We ran hybrid DFT (HSE06) on BaAgZnF$_6$ in C2 and found that its theoretical VBM–CBM gap is 2.89 eV. When rubidium neodymium tetraphosphate (RbNdP$_4$O$_{12}$) in C2/c is calculated with DFT (r2SCAN), the bulk modulus B$_0$ is 32 GPa. We ran DFT (r2SCAN) on YAgGe$_2$ in P4/mmm and found that its partial DOS of Y 4d states at E$_F$ per eV and Y atom is 0.48, its partial DOS of Ag 4d states at E$_F$ per eV and Ag atom is 0.071, its partial DOS of Ge 4s states at E$_F$ per eV and Ge atom is 0.053 and its partial DOS of Ge 4p states at E$_F$ per eV and Ge atom is 0.39. When ordered NiIn$_{0.5}$Ga$_{0.5}$ in P6$_3$/mmc is calculated with DFT (r2SCAN), the lightness in the CIE L*a*b* color space is 75, the a* coordinate in CIELAB color space is -5, the CIE 1976 b* coordinate is 6 and the CIE 1976 a,b chroma is 8. When 1T-hafnium(IV) sulfide in P-3m1 is calculated with r²SCAN+rVV10, the density of states effective mass for electrons is 2.2 mₑ, the N$_c$ at 300 K is 8e+19 per cm³, the spacing of the two lowest CBs is 2.72 eV, the m$_h$* is 0.79 mₑ, the density of states effective mass of holes is 2.9 mₑ and the valence band effective density of states N$_v$ at 300 K is 1.3e+20 per cm³. We ran DFT (r2SCAN) on SrCa$_5$S$_6$ in C2/m and found that its Frohlich coupling strength for holes is 2.04, its polaron binding energy for holes is 87 meV, its polaron effective mass m$_p$* (holes) is 1.3 mₑ and its mean polar LO phonon energy is 42 meV. We ran r²SCAN with HSE06 band edges on an In-on-N antisite in In$_2$(CN$_2$)$_3$ in R-3c and found that its (4+/2+) CTL above the VBM is 1.21 eV and its (4+/2+) CTL below the CBM is 2.16 eV. We ran r²SCAN+rVV10 with HSE06 band edges on Hf$_3$Ge$_2$(111) (P4/mbm)/As$_2$Te$_3$(100) (C2/m) (remark: this method failed a lab check: a barrier's change between two metals on one substrate) and found that its Φ$_{Bn}$ is 0.21 eV and its Φ$_{Bp}$ is 0.46 eV. We ran a fit to the RPA's screening (on r²SCAN's bands) on Sr$_4$Bi$_2$O in I4mm and found that its inverse range of the dielectric screening is 1.15 Å⁻¹. When Fe$_2$CoZnC in C2/m is calculated with DFT (r2SCAN), the 2p orbital population per C atom (occupied states) is 3.6 and the C 2p-band center vs. E$_F$ (occupied states) is -5.48 eV. When a (010)-oriented surface of Ag$_3$In$_2$(PO$_4$)$_3$ in C2/c (top layer a half layer of Ag$_4$O$_4$, then 2 O, from the bulk band edges) is calculated with DFT (r2SCAN), the surface electron affinity χ is 4.91 eV. When YbTa2B6 in P6/mmm is calculated with DFT (r2SCAN), the 2p orbital population per B atom (occupied states) is 2.5 and the B 2p-band center vs. E$_F$ (occupied states) is -5.48 eV. We ran r²SCAN+rVV10 on C$_4$H$_{12}$N$_4$O$_6$ in C2/c and found that its energy above hull (E$_{hull}$) is 434 meV per atom, its cohesive energy is 4.02 eV per atom and its D$_{calc}$ is 1.64 g cm⁻³. We ran DFT (r2SCAN) on La8CoIr2 in C2/m and found that its bare intraband plasma frequency ħω_p is 2.01 eV, its smallest principal Drude plasma energy ħω_p is 1.86 eV, its lowest bulk plasmon energy is 10.32 eV, its plasmonic figure of merit −ε′/ε″ at 633 nm is 0.35, its solar absorptance of an opaque sample is 40 % and its visible light transmittance of a 10 nm film is 28 %. Experimentally, GaTe (C2/m) has a thermal conductivity of 8 W/(m K) (single crystal, 300 K, laser flash). When GaTe in R-3m (at 300 K) is calculated with r²SCAN+rVV10, the lattice thermal conductivity (k$_L$) is 9.7 W m-1 K-1, the phonon thermal conductivity of the isotopically pure crystal is 10 W m-1 K-1, the lattice thermal conductivity at a crystallite size of 100 nm is 5.0 W m-1 K-1, the lattice thermal diffusivity α$_L$ is 7.5 mm²/s, the constant-volume volumetric heat capacity ρc_v is 1.30 MJ/(m³ K) and the heat-capacity-weighted mean anharmonic linewidth relative to frequency (%) is 0.70. When a (110)-oriented surface of ordered Mg$_{0.5}$Hg$_{0.5}$SiAs$_2$ in I-4 (top layer As, then HgSi, from the bulk band edges) is calculated with DFT (r2SCAN), the surface electron affinity χ is 4.25 eV. When SrMgSi2 in Pnma is calculated with DFT (r2SCAN), the G is 45.1 GPa, the E is 107 GPa, the Poisson's ratio ν is 0.19, the D$_{calc}$ is 3.07 g cm⁻³, the hydrostatic bulk modulus is 56.7 GPa and the Ranganathan–Ostoja-Starzewski anisotropy index is 0.04. When Sc$_2$SiTe in R3m is calculated with hybrid DFT (HSE06), the theoretical VBM–CBM gap is 0.00 eV. We ran DFT (r2SCAN) on Y3InAl in Cmcm and found that its mean Y Bader volume is 21.5 Å^3, its mean In Bader volume is 34.6 Å^3 and its mean Al Bader volume is 31.8 Å^3. When a Te atom occupying an I lattice site in platinum triiodide (PtI$_3$) in C2/c (site 8f at 0.14 0.1 0.12, in equilibrium with the phases into which the crystal would decompose) is calculated with r²SCAN+rVV10 with HSE06 band edges, the defect formation energy at the valence band maximum (q = +1) is 0.46 eV, the defect formation energy at the valence band maximum (q = 0) is 0.69 eV and the defect formation energy at the valence band maximum (q = -1) is 1.53 eV. When NiIrSi$_4$ in P4/mmm is calculated with DFT (r2SCAN), the D$_{calc}$ is 7.12 g cm⁻³, the formation energy with respect to competing phases is 4 meV per atom, the cohesive energy is 5.54 eV per atom and the electronic DOS g(E$_F$) is 0.16 per eV per atom. When KTi2F7 in P2/m is calculated with r²SCAN+U, the MFA critical temperature T$_c$ is 52 K, the paramagnetic Curie–Weiss temperature is -50 K, the magnon bandwidth W is 27 meV, the maximum magnon propagation speed is 15 km s⁻¹ and the min. magnon speed is 2.3 km s⁻¹. We ran r²SCAN+D3(BJ) on CN$_6$O in Pnma and found that its theoretical lowest direct band-gap energy E$_{dir}$ is 4.086 eV. We ran r²SCAN+rVV10 on FrHg$_3$Cl$_7$ in C2/m and found that its density of states effective mass for electrons is 0.53 mₑ, its N$_c$ at 300 K is 9.7e+18 per cm³, its spacing of the two lowest CBs is 1.26 eV, its m$_h$* is 2.8 mₑ, its density of states effective mass of holes is 6.5 mₑ and its valence band effective density of states N$_v$ at 300 K is 4.1e+20 per cm³.